Compound  Space group  System  experimental value  Method  Electronic specific heat coefficient [mJ/(mol K²)]
Hf2SnV2Se10  P-3m1, #164  -  -  PBEsol+DMFT  80.89
Y2Ni4AlSi3  P-4m2, #115  +0.8% isotropic strain within the (001) plane  -  PBEsol+DMFT  14.62
HfNb2WC3  R3m, #160  P = 1.5 GPa  -  PBEsol+DMFT  8.169
Nb2MoWPt2Al10  Fmm2  at 5 GPa  -  PBEsol+DMFT  15.68
Co3CuAl4  P2/m, #10  +3.6% [001] uniaxial strain  -  PBEsol+DMFT  14.328
LaY2Fe9  R-3m, #166  -  -  PBEsol+DMFT  250.3
VRu3  Pm-3m, #221  -  -  PBEsol+DMFT  13.124
Ti3Te5Se  R3, #146  -  -  PBEsol+DMFT  11.421
SrZrPd2  P4/mmm  -1.5% biaxial strain in the (001) plane  -  PBEsol+DMFT  5.760
HfVSi  P-62m, #189  -  -  PBEsol+DMFT  21.621
La2RuIr3  P63/mmc  (10-10) surface, 4.7 Å film  -  PBEsol+DMFT  13.416
Co5CuGa4  P4/mmm  (110) surface, 4.0 Å film  -  PBEsol+DMFT  162.9
corundum-type vanadium sesquioxide (V2O3)  R-3c, #167  -1% isotropic strain within the (11-20) plane  -  PBEsol+DMFT  74.80
CoPt  P4/nmm, #129  (001) surface plane, 14.4-Å-thick slab  -  PBEsol+DMFT  53.14
Co2Ru4Ni6Cu3  C2/m, #12  -  -  PBEsol+DMFT  79.75
Co4IrAl5  P4/mmm  -  -  PBEsol+DMFT  13.50
CoAg2NiAl4  Pmmm  -  -  PBEsol+DMFT  9.416
Ti4IrCu  -  (110) film, about 8 Å thick  -  PBEsol+DMFT  16.620
Cr2B  Fddd  +1.2% biaxial strain in the (001) plane  Cr2B (Fddd): Sommerfeld coefficient 11.1 mJ/(mol K²) (from 2 to 10 K, from the heat capacity, on a polycrystal)  PBEsol+DMFT  8.439
α-cobalt (Co)  P63/mmc, #194  -  Sommerfeld coefficient 4.7 mJ/(mol K²) (hex)  PBEsol+DMFT  13.04
Ni2AuSn2Sb2  R-3m, #166  -  -  PBEsol+DMFT  9.352
Sr2MoWO6  P-1, #2  -  -  PBEsol+DMFT  27.99
fluorite-type nickel disilicide (NiSi2)  -  -  -  PBEsol+DMFT  2.082
Ti5Si  R32, #155  P = 5 GPa  -  PBEsol+DMFT  13.878